Computed values

Calculations on Ca₃Ga₁₁ [Immm, orthorhombic] with r²SCAN yield a DOS(E_F) of 0.33 per eV per atom.

With HSE06 with spin–orbit coupling, we obtain for holes in ZrNiGe [Pnma] a Seebeck coefficient at 900 K and a carrier concentration of 1e+18 cm⁻³ of -37 μV K⁻¹, a Seebeck coefficient at 900 K and a carrier concentration of 1e+19 cm⁻³ of -37 μV K⁻¹, a Seebeck coefficient at 900 K and a carrier concentration of 1e+20 cm⁻³ of -29 μV K⁻¹ and a Seebeck coefficient at 900 K and a carrier concentration of 1e+21 cm⁻³ of 34 μV K⁻¹.

Calculations on Li₄P₂Pb [R3̄m, rhombohedral] with r²SCAN yield a mass density of 3.691 g/cm3, an average nearest-neighbor distance ⟨d_NN⟩ of 2.532 Å, a lattice constant a of 4.231 Å, a c-axis lattice parameter of 25.85 Å and a ⟨d⟩ from the Pb site to its 2 NNs of 2.671 Å.

With r²SCAN, we obtain for CIr₂La₂Si₂ [C2/m, monoclinic] a ΔH_f of -0.87 eV atom⁻¹.

With HSE, we obtain for LiO₈Os₂Tl [C2/m, monoclinic] a theoretical E_g of 1.11 eV.

Calculations on HTe₂V [R3m, rhombohedral] with r²SCAN+rVV10 shifted to the HSE06 gap yield a n(0) of 3.99, a clamped-ion dielectric permittivity ε(∞) of 15.9, a 589 nm refractive index of 4.74, a birefringence Δn at long wavelengths of 0.731, a birefringence Δn at 589 nm of 0.866 and a direct absorption onset at α = 1 μm⁻¹ of 1.74 eV.

With GGA-PBEsol, we obtain for MgRh₅ [R32, rhombohedral] ((0001) plane strained biaxially by +1.2%) a near-Fermi-level density of states (DOS, window half-width ≈ 0.2 eV) of 1.446 states/eV per atom, an elastic strain energy of 5.051 meV/atom and a mean biaxial stress (tension positive) of 4.607 GPa.

With r²SCAN, we obtain for OSc₂Y₂ [P4/mmm, tetragonal] an Eliashberg coupling constant λ of 0.55, a Σλ_ν/λ for the three lowest phonon branches (ν = 1–3) of 39 %, a T_c of 1.6 K, a T_c (anisotropic) of 2.0 K, a Tc (McMillan) of 1.8 K and an Allen–Dynes T_c of 1.8 K.

Calculations on Li2ZnGeTe4 [I-42m] with SevenNet-l3i5 (machine-learned potential) yield a bulk modulus B of 27 GPa.

Calculations on AcCoO₅Pa [C2/c, monoclinic] with r²SCAN+U shifted to the HSE06 gap yield a n(0) of 1.97, a clamped-ion dielectric permittivity ε(∞) of 3.88, a 589 nm refractive index of 2.01, a birefringence Δn at long wavelengths of 0.088, a birefringence Δn at 589 nm of 0.094 and an Abbe's number of 35.

With r²SCAN, we obtain for PdSi₂Zr₂ [Immm, orthorhombic] (external pressure of 6 GPa) a theoretical E_g of 0.00 eV.

With r²SCAN, we obtain for CaPtZn [Pnma] an elastic constant C11 of 124 GPa, an elastic constant C12 of 56.2 GPa, an elastic constant C13 of 60.1 GPa, an elastic constant C22 of 129 GPa, an elastic constant C23 of 90.1 GPa and an elastic constant C33 of 123 GPa.

With r²SCAN+rVV10, we obtain for Ni (111) bonded to ZnO (101̄0) (wurtzite type) a film–substrate separation of 2.00 Å.

Calculations on Cd₂N₂Sr [P3̄m1, trigonal] with SevenNet-0 (machine-learned potential) yield a lowest zone-center optical phonon frequency (negative if imaginary) of 90.27 cm⁻¹.

With r²SCAN+rVV10, we obtain for C₁₇H₁₂ClNO [P1̄, triclinic] an elastic constant C11 of 26.6 GPa, an elastic constant C12 of 12.1 GPa, an elastic constant C13 of 5.2 GPa, an elastic constant C22 of 14.3 GPa, an elastic constant C23 of 9.0 GPa and an elastic constant C33 of 27.0 GPa.

Calculations on Bi₅O₁₂Os₂ [C2/m, monoclinic] with r²SCAN yield a ΔH_f of -1.20 eV atom⁻¹.

Calculations on SrAl₄O₇ (strontium dialuminate) [C2/c, monoclinic] (ε = +2% along [010], all other strain components zero) with r²SCAN yield an elastic strain energy of 3.274 meV/atom and a uniaxial normal stress (compression negative) of 3.987 GPa.

Calculations on the YC₂/Ge (001) metal-semiconductor junction with r²SCAN with HSE06 band edges (remark: this method failed its lab check) yield a Φ_Bn of 0.69 eV and a Φ_Bp of -0.03 eV.

With r²SCAN, we obtain for AuCScY₂ [P4/mmm, tetragonal] a small-sphere absorption in water over the 400–700 nm range of 19 μm²/μm³ and a small-sphere absorption in water over the 700–1350 nm range of 7.7 μm²/μm³.

With r²SCAN, we obtain for monazite-type samarium phosphate (remark: 4f levels left out) a pressure coefficient of the band gap dE_g/dP of 29.2 meV/GPa, a theoretical slope of E_g versus the natural logarithm of volume of -3.80 eV, a theoretical a_V (lowest direct gap) of -4.33 eV and a bulk modulus (K) of 130 GPa. In experiments on SmPO4 (P21/c), the bulk modulus is 127 GPa (polycrystal).

With r²SCAN+U and HSE06, we obtain for MnAlCrO4 [Imma] a vibrational frequency with the highest IR intensity of 423 cm⁻¹, an IR intensity of the most intense mode of 796 km/mol, a summed IR intensity ΣI_IR of 4846 km/mol and a largest ω_LO among the polar modes of 759 cm⁻¹.

Calculations on a substitutional P impurity at the S site in Rb₂S₂ (rubidium disulfide) [P6̄2m, hexagonal] (4h position, fractional coordinates 1/3, 2/3, 0.18) with r²SCAN+rVV10 with HSE06 band edges yield a charge-state transition level (1+/0) referenced to the VBM of 0.10 eV, a charge-state transition level (1+/0) under the CBM of 2.57 eV, a charge-state transition level (0/1−) referenced to the VBM of 1.81 eV and a charge-state transition level (0/1−) under the CBM of 0.87 eV.

Calculations on Bi₂MgPd₉ [P4/mmm, tetragonal] with r²SCAN yield a plasma frequency of 2.24 eV, a √⟨v_F²⟩ of 4.03 ×10⁵ m/s, a ρ_0λ product of 44.6 ×10⁻¹⁶ Ω m², a minimum plasma energy ħω_p of 2.19 eV, a highest plasma frequency ω_p in any direction of 2.33 eV and an electrical resistivity times electron mean free path (ρ·λ) for transport along the best axis of 41.9 ×10⁻¹⁶ Ω m².

With r²SCAN+U, we obtain for CrLiO₆Te₂ [I4̄2d, tetragonal] a theoretical E_g of 2.78 eV.